First-principles data

r²SCAN gives Na2WO2F4 [Pbcn] a B0 of 41 GPa. r2SCAN+rVV10 gives C6H8Cl2O4Pb2 [P21/c, no. 14] a B0 of 35 GPa. PET-OMAD-S (machine-learned potential) predicts that W3Mo5 [Im-3m] has a B0 of 274 GPa. PBEsol gives AuHf2V [P4/mmm, no. 123] a B0 of 149 GPa. r²SCAN gives CuFe4Hf [F-43m, no. 216] a B0 of 154 GPa. r²SCAN gives BiO4Pa [I41/amd, no. 141] a B0 of 196 GPa. r²SCAN gives Mn2Pd3 [I4/mmm, no. 139] a B0 of 147 GPa. r²SCAN gives LiPtGa2 [Fm-3m] a B0 of 121 GPa. r²SCAN predicts that AsP4S3Y8 [R-3m, no. 166] has a B0 of 91 GPa. r²SCAN gives Bi3In3Zr10 [P-62m, no. 189] a B0 of 104 GPa. r²SCAN predicts that FeAl [P4/mmm] has a B0 of 110 GPa. In the lab, FeAl (B2, Pm-3m) shows a bulk modulus of 150 GPa. r2SCAN+U gives Cs2Mo3Ni2O12 [P213, no. 198] a B0 of 50 GPa. r²SCAN predicts that Ga6Mn2Sc3 [Pnma, no. 62] has a B0 of 86 GPa. r2SCAN0 predicts that CaO has a B0 of 122 GPa. Measurements on it find a bulk modulus of 114 GPa (rocksalt, adiabatic). r²SCAN gives B4Mn3Mo3 [Amm2, no. 38] a B0 of 250 GPa. r2SCAN+rVV10 gives Ba3Sn2 [P43212, no. 96] a B0 of 29 GPa. r²SCAN predicts that MgNi4Ti3 [R-3m, no. 166] has a B0 of 144 GPa. r²SCAN predicts that Pt6Sc5Sn [Immm, no. 71] has a B0 of 146 GPa. r²SCAN gives V6FeCo [Pm-3] a B0 of 205 GPa. r²SCAN gives IrLa8Pt2Rh [P2/m, no. 10] a B0 of 26 GPa. r²SCAN predicts that PtSi4Zr4 [C2/m, no. 12] has a B0 of 163 GPa. PET-MAD-S 1.6 (machine-learned potential) gives CdGeIn2O6 [R-3, no. 148] a B0 of 153 GPa. PBEsol predicts that Cd7S2Se2Te3 [R3m, no. 160] has a B0 of 48 GPa. r²SCAN gives SSb2Sc3 [P-3m1, no. 164] a B0 of 78 GPa. PBEsol predicts that F6LuRh [R-3, no. 148] has a B0 of 13 GPa. PBE gives cubic perovskite EuO3Ti a B0 of 177 GPa. Experiment gives it a bulk modulus of 180.9 GPa (cubic perovskite, powder, 300 K, high-pressure x-ray diffraction). PBEsol predicts that CuMg3N [Pm-3m, no. 221] has a B0 of 82 GPa. r2SCAN+rVV10 gives Cl4FPu [I4/m, no. 87] a B0 of 16 GPa. r²SCAN gives Sr3Al2O6 [I4/mmm] a B0 of 134 GPa. r²SCAN gives Chevrel-phase Mo6Se8Tl a B0 of 45 GPa. r²SCAN gives Ti3FeAl3Si2 [P-62m] a B0 of 132 GPa. r²SCAN gives MnPS [Pmn21, no. 31] a B0 of 62 GPa.